Computed values

## tetragonal GaAl2N3 in I4/mmm, under biaxial strain of +0.8% in the (001) plane
PBEsol results
cell volume per atom: 8.7 Å^3/atom

## tetragonal TaRu3Ga2 in P4/mmm
r²SCAN results
Ta 5d partial density of states at the Fermi level per eV per Ta atom: 0.18
Ru 4d partial density of states at the Fermi level per eV per Ru atom: 0.40
Ga 4s partial density of states at the Fermi level per eV per Ga atom: 0.007
Ga 4p partial density of states at the Fermi level per eV per Ga atom: 0.094

## tetragonal Y5Ru4Cu in P4/mmm
r²SCAN results
bare intraband plasma frequency ħω_p: 5.11 eV
unscreened plasma energy (minimum over polarisation directions): 5.02 eV
lowest bulk plasmon energy: 11.65 eV
plasmonic quality factor −ε_1/ε_2 at 633 nm: 0.03
absorptance averaged over the solar spectrum in the opaque limit: 40 %
daylight transmission at 10 nm thickness: 32 %

## rhombohedral P3Te2O12 in R-3
r²SCAN shifted to the HSE06 gap results
refractive index n (λ → ∞): 1.91
ion-clamped dielectric constant: 3.66
optical constant n at 589 nm: 1.76
optical anisotropy Δn in the long-wavelength limit: 0.023

## CuAlP2S6 in R3
r²SCAN+rVV10 results
298 K rms displacement ⟨u_c²⟩^(1/2) of copper atoms: 0.206 Å
square root of the mean-square displacement (MSD) of Cu along an axis normal to c at 298 K: 0.096 Å
298 K rms displacement ⟨u_c²⟩^(1/2) of aluminum atoms: 0.136 Å
square root of the mean-square displacement (MSD) of Al along an axis normal to c at 298 K: 0.094 Å
298 K rms displacement ⟨u_c²⟩^(1/2) of phosphorus atoms: 0.126 Å
square root of the mean-square displacement (MSD) of P along an axis normal to c at 298 K: 0.081 Å

## orthorhombic C12H12NaO12Sm in C2221
r²SCAN+rVV10 results
remark: 4f levels left out
E_hull: 138 meV per atom
crystal density: 2.23 g/cm3

## tetragonal KAgCoBr4 in I-4
r²SCAN+U+rVV10 results
V_zz(K): 0.55 ×10²¹ V/m²
(V_xx − V_yy)/V_zz at the K site: 0.00
absolute value of eQV_zz/h at the potassium nucleus: 0.799 MHz
highest zero-field quadrupole resonance frequency of the K nuclei: 0.399 MHz
V_zz(Ag): 2.40 ×10²¹ V/m²
(V_xx − V_yy)/V_zz at the Ag site: 0.00

## triclinic Al17O21N3 in P1, Al-on-N antisite defect (Al_N), Wyckoff position 1a (0.48, 0.24, 0.51)
r²SCAN with HSE06 band edges results
(0/-1) defect level above the top of the valence band: 5.22 eV
(0/-1) defect level below the bottom of the conduction band: 0.65 eV
(-1/-2) defect level above the top of the valence band: 5.45 eV
(-1/-2) defect level below the bottom of the conduction band: 0.42 eV

## monoclinic ordered PdPbSe0.5S0.5 in Pc, (2+2) SL
rMS-RPBEl results
electronic DOS in a window of about ±0.4 eV centered on the Fermi energy: 0.295 states/eV per atom

## LaRuIrP2 in P4/nmm, neutral H interstitial, 30-atom cell, from the pure elements
r²SCAN+SOC results
remark: doubtful: it includes the strain energy of another functional's geometry
defect formation enthalpy ΔH_f: 0.59 eV

## Sn2HfSiO6 in R3, sheet, 1 layer
LDA results
theoretical smallest valence-to-conduction band gap at the same k-point: 3.828 eV

## rutile-type iridium oxide (101) on a triclinic HZO(110) [baddeleyite (110)] substrate
r²SCAN+rVV10 results
minimum distance across the interface d_min: 2.01 Å
interfacial dipole energy: 1.08 eV

## hexagonal Sr3BPO3 in P63/mmc
r²SCAN results
lowest q = 0 optical phonon frequency ν_opt (minus sign if imaginary): 62.77 cm⁻¹
mean high-frequency relative permittivity: 4.386
direction-averaged n(0): 2.094
birefringence Δn (n_e − n_o): -0.086

## tetragonal YMg4Ni2 in P42/mnm
r²SCAN results
imaginary part of the interband dielectric function at 0.5 eV: 107
imaginary part of the interband dielectric function at 0.75 eV: 51
imaginary part of the interband dielectric function at 1 eV: 33
imaginary part of the interband dielectric function at 1.25 eV: 25
imaginary part of the interband dielectric function at 1.5 eV: 25
imaginary part of the interband dielectric function at 2 eV: 19

## monoclinic C7H6Cl2N4 in P21/c, O on the Cl site (O_Cl), 4e (0.39, 0.1, 0.78), μ_i from equilibrium with the host's decomposition phases
r²SCAN+rVV10 with HSE06 band edges results
formation energy in the 0 charge state with the Fermi level at the valence band maximum: 1.80 eV
formation energy in the -1 charge state with the Fermi level at the valence band maximum: 3.76 eV

## hexagonal ordered WSe1.5S0.5 in P-6m2
r²SCAN results
refractive index for light polarized perpendicular to the c axis: 3.774
index of refraction for c-polarized light: 2.475

## monoclinic Cd5GeBr12 in C2/m
r²SCAN+rVV10 shifted to the HSE06 gap results
refractive index n (λ → ∞): 2.08
ion-clamped dielectric constant: 4.32
optical constant n at 589 nm: 2.15
optical anisotropy Δn in the long-wavelength limit: 0.043
birefringence (λ = 589 nm): 0.048
Abbe number (ν_d): 20

## orthorhombic KAg3Br6 in Cmmm
r²SCAN+rVV10 results
width of the photon-energy range with hyperbolic dispersion: 0.21 eV
average interband ε₂ between 800 and 2500 nm: 6.0

## monoclinic K3Ti8O17 in Cm
r²SCAN+U results
average atomic basin volume of potassium from Bader analysis: 19.1 Å^3
average atomic basin volume of titanium from Bader analysis: 7.2 Å^3
average atomic basin volume of oxygen from Bader analysis: 14.3 Å^3

## C40 chromium disilicide in P6222
PBEsol results
cell volume per atom: 11.6 Å^3/atom
expt.: volume 12.02 Å³/atom (diffraction)

## orthorhombic Mg2Ag3Zn in Cmmm
r²SCAN results
(ρλ)_max (worst transport axis): 11.7 ×10⁻¹⁶ Ω m²

## monoclinic HgCd2S3 in Cc
r²SCAN and r²SCAN+rVV10 results
ion-clamped dielectric constant: 6.55
vibrational part of the static dielectric constant: 5.53
index of refraction (n): 2.56
birefringence: 0.011
optical reflectivity at photon energies below E_g: 0.192
electronic polarizability α_e: 23.4 Å³ per formula unit

## K2N3I in P4/mbm
PBEsol results
shear modulus (VRH average): 11.27 GPa
E_VRH: 28.11 GPa
single-crystal elastic constant C11: 36.62 GPa
single-crystal elastic constant C12: 15.97 GPa
single-crystal elastic constant C13: 7.41 GPa

## trigonal Y3TeI7 in P3m1
r²SCAN+rVV10 results
occupied I 5p band center relative to the valence band maximum: -1.76 eV